Formula	Space group	Case	Functional	Result	experiment
manganese scandium neptunium oxide MnSc2NpO8	Cmmm	-	r²SCAN shifted to the HSE06 gap	threshold energy for direct absorption of 1 per micrometer 3.14 eV; calculated absorption onset energy minus bandgap 0.52 eV; threshold energy for direct absorption of 10 per micrometer 3.73 eV; optical absorption coefficient for vertical transitions at a wavelength of 589 nm 0.00 per μm; theoretical maximum power conversion efficiency of a 0.5 μm thick solar cell from direct absorption 3.1 %	-
Bi3Se3S	P2_1/m	-	r²SCAN+rVV10	EFG Vzz (S) 3.87 ×10²¹ V/m²; EFG asymmetry (S) 0.42; S NQCC (absolute value) 6.49 MHz; S NQR frequency ν_NQR (highest line) 3.34 MHz	-
CuBe4CoO6	R-3m	temperature: 300	Boltzmann equation in r²SCAN+U	average lattice thermal conductivity at 300 K (r2SCAN+U) 122.7 W m-1 K-1; r2SCAN+U BTE phonon thermal conductivity κph in the direction of poorest heat conduction at 300 K 41.02 W m-1 K-1; ratio of κph along the most conductive direction to that along the least conductive (300 K, Boltzmann equation, r²SCAN+U) 3.99; r2SCAN+U BTE mode-averaged phonon linewidth normalized by frequency at 300 K 0.32 %; relative contribution of phonon coherences to the lattice thermal conductivity at 300 K (BTE, r2SCAN+U) 0.17 %	-
strontium cerium iridium oxide Sr2CeIrO6	P2_1/c	-	DFT-PBEsol	atomic volume 13.9 Å³ per atom	volume = 14.07 Å³/atom (diffraction)
yttrium cobalt phosphide Y2Co12P7	P-6	-	DFT-r2SCAN	Y 4d contribution to N(EF) in states per eV per Y atom 0.31; Co 3d contribution to N(EF) in states per eV per Co atom 0.38; P 3p contribution to N(EF) in states per eV per P atom 0.18	-
intermetallic Ta5Cr4Al	P4/mmm	-	DFT-r2SCAN	average net Bader charge per Ta atom 0.24 e; average net Bader charge per Cr atom -0.29 e; average net Bader charge per Al atom -0.01 e	-
ordered Hg0.5Cd0.5Te	P-4m2	-	r²SCAN+rVV10	ΔEf -0.33 eV atom⁻¹	-
intermetallic Ni2NbSn	P6_3/mmc	-	DFT-r2SCAN	plasma frequency ωp 2.77 eV; vF,rms 2.49 ×10⁵ m/s; figure of merit ρ0λ 16.6 ×10⁻¹⁶ Ω m²; min. plasma freq. 2.63 eV; highest plasma frequency ωp in any direction 2.84 eV; ρλ along the most favorable axis 16.0 ×10⁻¹⁶ Ω m²	-